{"formula": "Hf6CN", "sg": "P312", "xc": "DFT-r2SCAN", "unit-cell parameter a [angstrom]": 5.593, "c-axis lattice parameter [angstrom]": 5.216, "crystal density [g cm⁻³]": 12.89, "average distance from each atom to its closest neighbor [angstrom]": 2.241, "Hf–neighbour distance averaged over the 2 closest atoms [angstrom]": 2.246}
{"formula": "MnNi6Ga", "sg": "P4/mmm", "case": "Mo_Mn center, on 1 of 4 sublattice sites", "xc": "DFT-PBEsol", "unit-cell parameter a [angstrom]": 3.532, "c-axis lattice parameter [angstrom]": 7.018, "mean dopant–neighbour distance over the 12 closest atoms [angstrom]": 2.490, "change in average atomic volume [%]": 0.823}
{"formula": "zinc-blende AlP", "case": "substitutional vanadium on the Al site, on 1 of 27 sublattice sites", "xc": "DFT-r2SCAN", "unit-cell parameter a [angstrom]": 5.482, "mean dopant–neighbour distance over the 4 closest atoms [angstrom]": 2.387, "change in average atomic volume [%]": 0.164}
{"formula": "wolframite-type MgMoO4", "sg": "P2/c", "xc": "PBE+U", "unit-cell parameter a [angstrom]": 4.741, "b [angstrom]": 5.765, "c-axis lattice parameter [angstrom]": 4.935, "unit cell parameter beta [°]": 90.22}
{"formula": "IrSe2", "sg": "Pnma", "xc": "revPBE+D3", "unit-cell parameter a [angstrom]": 20.828, "b [angstrom]": 3.744, "c-axis lattice parameter [angstrom]": 5.909, "observed": "a = 20.94, b = 3.74, c = 5.93 Å (diffraction, on the paper's own axes)"}
{"formula": "Mg3Ru3Ga2B", "sg": "P31m", "case": "Hg_Ga center, on 1 of 6 sublattice sites", "xc": "DFT-r2SCAN", "unit-cell parameter a [angstrom]": 6.887, "c-axis lattice parameter [angstrom]": 3.092, "mean dopant–neighbour distance over the 9 closest atoms [angstrom]": 2.716, "change in average atomic volume [%]": 1.808}
{"formula": "InGa3Al4N8", "sg": "P1", "xc": "DFT-r2SCAN", "unit-cell parameter a [angstrom]": 3.185, "b [angstrom]": 5.530, "c-axis lattice parameter [angstrom]": 10.83}
{"formula": "Ti2Co4GaAl", "sg": "P4/mmm", "xc": "DFT-r2SCAN", "unit-cell parameter a [angstrom]": 4.090, "c-axis lattice parameter [angstrom]": 5.879, "crystal density [g cm⁻³]": 7.229, "average distance from each atom to its closest neighbor [angstrom]": 2.515}
{"formula": "WP2", "sg": "C2/m", "case": "+3% biaxial strain in the (100) plane", "xc": "DFT-r2SCAN", "unit-cell parameter a [angstrom]": 8.448, "b [angstrom]": 3.285, "c-axis lattice parameter [angstrom]": 7.699, "crystal density [g cm⁻³]": 8.867, "average distance from each atom to its closest neighbor [angstrom]": 2.402, "minimum distance from P to its nearest neighbors [angstrom]": 2.196, "observed": "WP2 (alpha, monoclinic OsGe2-type, C2/m): a = 8.49, b = 3.162, c = 7.456 Å (single crystal, single-crystal X-ray diffraction, on the paper's own axes); unstrained WP2 (α, C2/m): density = 9.3 g/cm³"}
{"formula": "CaV2O6", "sg": "C2/m", "xc": "DFT-r2SCAN", "unit-cell parameter a [angstrom]": 10.12, "b [angstrom]": 3.636, "c-axis lattice parameter [angstrom]": 7.131, "∠(a, c) of the conventional cell [°]": 103.5, "observed": "a = 10.063, b = 3.674, c = 7.04 Å (powder, synchrotron X-ray diffraction, on the paper's own axes)"}
{"formula": "FeSeS", "sg": "P2_1/c", "case": "Sb_S center, on 1 of 8 sublattice sites", "xc": "DFT-r2SCAN", "unit-cell parameter a [angstrom]": 5.860, "b [angstrom]": 5.661, "c-axis lattice parameter [angstrom]": 5.852, "mean dopant–neighbour distance over the 4 closest atoms [angstrom]": 2.439, "change in average atomic volume [%]": 3.550}
{"formula": "L21 NbRu2Al", "case": "Ag_Al center, on 1 of 8 sublattice sites", "xc": "DFT-r2SCAN", "unit-cell parameter a [angstrom]": 6.167, "mean dopant–neighbour distance over the 8 closest atoms [angstrom]": 2.743, "change in average atomic volume [%]": 0.608}
{"formula": "ordered Sn0.5Ge0.5", "sg": "P3m1", "xc": "DFT-r2SCAN", "unit-cell parameter a [angstrom]": 4.337, "c-axis lattice parameter [angstrom]": 10.70, "crystal density [g cm⁻³]": 5.467, "average distance from each atom to its closest neighbor [angstrom]": 2.633}
{"formula": "magnesiochromite (MgCr2O4)", "xc": "revPBE+D3", "unit-cell parameter a [angstrom]": 8.340, "observed": "a = 8.333 Å (picrochromite, spinel, 299 K, X-ray diffraction)"}
{"formula": "MnZn2CoSe4", "sg": "P-42m", "case": "uniaxial strain ∥ [001]: +0.75%", "xc": "DFT-HSE06", "unit-cell parameter a [angstrom]": 5.788, "c-axis lattice parameter [angstrom]": 5.827, "crystal density [g cm⁻³]": 4.769, "average distance from each atom to its closest neighbor [angstrom]": 2.522, "minimum distance from Se to its nearest neighbors [angstrom]": 2.515, "longest Se bond length in the first coordination shell [angstrom]": 2.545}
{"formula": "ordered GaSe0.25S0.75", "sg": "Cm", "xc": "r2SCAN+D3(BJ)", "unit-cell parameter a [angstrom]": 15.81, "b [angstrom]": 3.633, "c-axis lattice parameter [angstrom]": 6.286, "crystal density [g cm⁻³]": 4.213, "average distance from each atom to its closest neighbor [angstrom]": 2.347, "∠(a, c) of the conventional cell [°]": 97.58}